Calculated properties

perovskite MnTiO<sub>3</sub>
functional: r2SCAN meta-GGA
remark: not the ground state
average volume per atom: 10.3 Å^3/atom
experiment: MnTiO3 (R-3): volume = 10.89 Å³/atom (diffraction)

Li<sub>2</sub>Cu<sub>2</sub>O<sub>3</sub> (space group I4/mmm)
functional: r2SCAN meta-GGA
average volume per atom: 9.0 Å^3/atom

Rb4Np3PuS8 (space group R-3m)
functional: r2SCAN+rVV10
average volume per atom: 28.6 Å^3/atom

Bi<sub>4</sub>GeO<sub>7</sub>Te (space group Pmc2<sub>1</sub>)
functional: r2SCAN meta-GGA
average volume per atom: 17.0 Å^3/atom